1. NaCo2As3O10 (P-1): r2SCAN+U rigidity modulus 35.3 GPa, E-modulus 91.0 GPa, Poisson's ratio 0.29, density 4.37 g/cm^3, bulk modulus −V(∂P/∂V) 68.9 GPa, universal anisotropy index A^U 0.68
2. monoclinic Li3ZnGa (P2_1/m): r²SCAN volume-normalised absorption cross-section of a small spherical particle in water over 400–700 nm 21 μm²/μm³, volume-normalised absorption cross-section of a small spherical particle in water over 700–1350 nm 7.2 μm²/μm³
3. cubic Ga4AsP3 (P-43m): r²SCAN electron Fröhlich parameter αe 0.173, electron-polaron binding energy Eb 7.9 meV, electron polaron effective mass 0.34 m0, Fröhlich α (holes) 0.196, binding energy of the hole polaron 9.0 meV, polaron-renormalised hole mass 0.44 m0
4. tetragonal Rb7Au3O2 (I4/mmm): r²SCAN n-type DOS effective mass 1.8 m0, NC (300 K) 5.9e+19 cm⁻³, energy distance from the lowest conduction band to the next 0.34 eV, hole mass 1.6 m0, effective hole mass for density of states calculations 6.2 m0, Nv at room temperature 3.8e+20 cm⁻³
5. La2PtSe (R-3m): r2SCAN+rVV10 λ_dip (reflectance) 580 nm, dip reflectivity R_dip 14 %
6. triclinic C16H17N3O4 (P-1): r2SCAN+rVV10 E_above_hull 289 meV/atom, cohesion energy 4.87 eV/atom, density 1.46 g/cm^3
7. tetragonal Mn2Co2NiPtGa2 (P-4m2): r2SCAN + spin-orbit coupling μ_orb of Ni (spins ∥ c) 0.022 μB, μ_orb of Pt (spins ∥ c) 0.022 μB, orbital moment per Ni atom (M ∥ a) 0.023 μB, orbital moment per Pt atom (M ∥ a) 0.023 μB
8. AlCl3 (C2/m): B3LYP (remark: it relaxed far from the starting structure) computed smallest valence-to-conduction band separation at the same k-point 7.26 eV
9. La2SnS5 (Pbam), interstitial H: HSE ε(+1/0) − Ev 0.59 eV, donor ionization energy (+1/0) 0.00 eV
10. cubic sodium bromate (NaBrO3) (P2_13), hole carriers: HSE06 + spin-orbit coupling (remark: The holes are so heavy that they may hop rather than move in bands, which the calculation assumes) Seebeck coefficient (1e+18 cm⁻³ doping, 300 K) 808 μV/K, Seebeck coefficient (1e+19 cm⁻³ doping, 300 K) 609 μV/K, Seebeck coefficient (1e+20 cm⁻³ doping, 300 K) 410 μV/K, Seebeck coefficient (1e+21 cm⁻³ doping, 300 K) 209 μV/K
11. Ba5Zn6 (P-6m2): PET-OMat-S (machine-learned potential) E_f -0.2 eV/atom
12. monoclinic BiMgO(PO4) (P2_1/c): r2SCAN shifted to the HSE06 gap + spin-orbit coupling long-wavelength refractive index 1.89, ion-clamped dielectric constant 3.59, n(589 nm) 1.94, long-wavelength birefringence 0.056, birefringence (λ = 589 nm) 0.061, Abbe value 31
13. monoclinic YWN3 (Pm): WC effective mass of electrons 0.33 m0
14. talc (Mg3Si4O10(OH)2) (P-1): r2SCAN+rVV10 number of 1s electrons per hydrogen atom in filled states 0.3, occupied H 1s band center relative to the valence band maximum -5.02 eV, number of 3p electrons per silicon atom in filled states 0.9, occupied Si 3p band center relative to the valence band maximum -4.33 eV, number of 2p electrons per oxygen atom in filled states 5.3, occupied O 2p band center relative to the valence band maximum -2.35 eV
15. NbTe2 (P63mc): vdW-DF3-opt2 computed band gap Eg 0.0 eV; vs measured: NbTe2 (C2/m): band gap = 0 eV (a metal, no gap)
16. orthorhombic lithium triniobate (LiNb3O8) (Cmcm), Pm(Li) center, under the most favorable growth conditions for the defect: r2SCAN with HSE06 band edges (remark: further charges may be stable) formation energy with the Fermi level at midgap -2.61 eV
17. rhombohedral Sr3Bi2Se6 (R-3m): r2SCAN+rVV10 monolayer electron affinity χ 4.96 eV, monolayer thickness excluding van der Waals radii 17.80 Å, monolayer strain on release from the crystal -0.2 %, bulk interlayer spacing 20.48 Å, minimum interlayer atom–atom distance 3.68 Å
18. cubic cadmium(II) sulfide (F-43m), W(i) center: HSE (remark: further charges may be stable) zero-phonon line (ZPL) for electron capture at q = +4 1.19 eV, Franck–Condon relaxation energy on electron trapping by the +4 charge state 0.39 eV, average phonon energy for electron capture in charge state +4 27 meV, lower-bound estimate of the Huang–Rhys parameter S for electron trapping in charge state +4 14.7, classical barrier height Eb for radiationless electron capture at defect charge +4 0.40 eV, Eem (radiative e⁻ capture, initial charge +4) 0.80 eV
19. Bi2Te3 on SnSe2: r2SCAN+rVV10 with HSE06 band edges conduction band offset (Bi2Te3 relative to SnSe2) -0.0616 eV
20. orthorhombic La2(CN2)NBr (Cmmm): HSE computed smallest valence-to-conduction band separation at the same k-point 3.31 eV, computed band gap including spin-orbit coupling 2.62 eV
21. Fe0.4Ni0.39Hf0.11B0.1 glass: r²SCAN (remark: a learned potential made the glass) density 9.28 g/cm^3
22. orthorhombic Sr2CaF6 (Immm): a hybrid's calculation of manganese's light (HSE06 ΔSCF on r2SCAN+U's structure, scaled to measurement) Mn²⁺ emission energy 2.417 eV
23. AlN(10-10)–Ta2Si interface: r2SCAN with HSE06 band edges (remark: this method failed its lab check) n-type Schottky barrier 2.64 eV, p-type Schottky barrier 2.97 eV
24. tetragonal Ta3Nb2Rh (P4/mmm), -0.75% equibiaxial strain in (001): MACE-MPA-0 (machine-learned potential) strain energy Es 2.267 meV/atom, mean in-plane stress σ∥ (positive = tensile) -2.762 GPa